First-principles data

Q: What does r2SCAN+rVV10 give for tetragonal Mn₂Al₃ (I4/mmm)?
A: The largest atomic moment is 3.05 μB, the magnetisation is 0.00 T, the size of the spin polarisation at Fermi level is 0.00 % and the lead of parallel spins over the best other order is -26 meV per magnetic atom.

Task: estimate the DFT (r2SCAN) result for orthorhombic SrAg₃F₆ (Cmmm).
Answer: largest atomic moment 0.46 μB, magnetisation 0.00 T and lead of parallel spins over the best other order -1 meV per magnetic atom

Q: What does DFT (r2SCAN) give for triclinic CaCoCrWSe₆ (P1) (remark: the magnetic order is undecided)?
A: The largest atomic moment is 2.98 μB, the magnetisation is 0.02 T, the size of the spin polarisation at Fermi level is 3 % and the lead of parallel spins over the best other order is -16 meV per magnetic atom.

Task: estimate the r2SCAN+rVV10 result for MoMn3As3 (C2/m) (remark: the magnetic order is undecided).
Answer: largest atomic moment 3.75 μB, magnetisation 0.79 T, size of the spin polarisation at Fermi level 6 % and lead of parallel spins over the best other order -22 meV per magnetic atom

Q: What does DFT (r2SCAN) give for Heusler Co2FeGe (Fm-3m)?
A: The largest atomic moment is 3.12 μB, the magnetisation is 1.51 T, the size of the spin polarisation at Fermi level is 100 % and the lead of parallel spins over the best other order is 179 meV per magnetic atom.
When it is measured, the saturation moment per atom is 1.435 μB (full-Heusler).

Q: What does DFT (r2SCAN) give for orthorhombic NbW₂CoB₃ (Cmcm) (remark: the magnetic order is undecided)?
A: The largest atomic moment is 0.30 μB, the magnetisation is 0.06 T, the size of the spin polarisation at Fermi level is 2 % and the lead of parallel spins over the best other order is 0.9 meV per magnetic atom.

Q: What does DFT (r2SCAN) give for Ag2FeSiSe4 (Pmn21)?
A: The largest atomic moment is 3.31 μB, the magnetisation is 0.00 T and the lead of parallel spins over the best other order is -8 meV per magnetic atom.

Task: estimate the DFT (r2SCAN) result for orthorhombic Co₂Sn₂Ge (Fmmm).
Answer: largest atomic moment 0.55 μB, magnetisation 0.00 T, size of the spin polarisation at Fermi level 0.00 % and lead of parallel spins over the best other order -14 meV per magnetic atom

Task: estimate the DFT (r2SCAN) result for hexagonal Mn₂AlC (P6₃/mmc).
Answer: largest atomic moment 2.34 μB, magnetisation 0.00 T, size of the spin polarisation at Fermi level 0.00 % and lead of parallel spins over the best other order -31 meV per magnetic atom

Q: What does DFT (r2SCAN) give for Hf2ZrCo2Si3 (Cmcm)?
A: The largest atomic moment is 0.71 μB, the magnetisation is 0.14 T, the size of the spin polarisation at Fermi level is 34 % and the lead of parallel spins over the best other order is 5 meV per magnetic atom.

Task: estimate the r2SCAN+U result for NiTi2O5 (Cmcm).
Answer: largest atomic moment 1.68 μB, magnetisation 0.00 T and lead of parallel spins over the best other order -2 meV per magnetic atom

Q: What does DFT (r2SCAN) give for orthorhombic NbFeB₃ (Cmcm)?
A: The largest atomic moment is 1.82 μB, the magnetisation is 0.00 T, the size of the spin polarisation at Fermi level is 0.00 % and the lead of parallel spins over the best other order is -51 meV per magnetic atom.

Q: What does DFT (r2SCAN) give for rhombohedral Mn₂Pd₄InSn (R-3m)?
A: The largest atomic moment is 4.21 μB, the magnetisation is 0.79 T, the size of the spin polarisation at Fermi level is 8 % and the lead of parallel spins over the best other order is 16 meV per magnetic atom.

Q: What does DFT (r2SCAN) give for orthorhombic PdCr₂O₆ (Cmmm) (remark: the magnetic order is undecided)?
A: The largest atomic moment is 1.84 μB, the magnetisation is 0.27 T, the size of the spin polarisation at Fermi level is 99 % and the lead of parallel spins over the best other order is -1.5 meV per magnetic atom.

Q: What does DFT (r2SCAN) give for Fe5Al4 (I4/mmm)?
A: The largest atomic moment is 2.82 μB, the magnetisation is 1.25 T, the size of the spin polarisation at Fermi level is 40 % and the lead of parallel spins over the best other order is 119 meV per magnetic atom.

Q: What does r2SCAN+rVV10 give for NbV2 (Fd-3m)?
A: The largest atomic moment is 0.03 μB and the size of the spin polarisation at Fermi level is 12 %.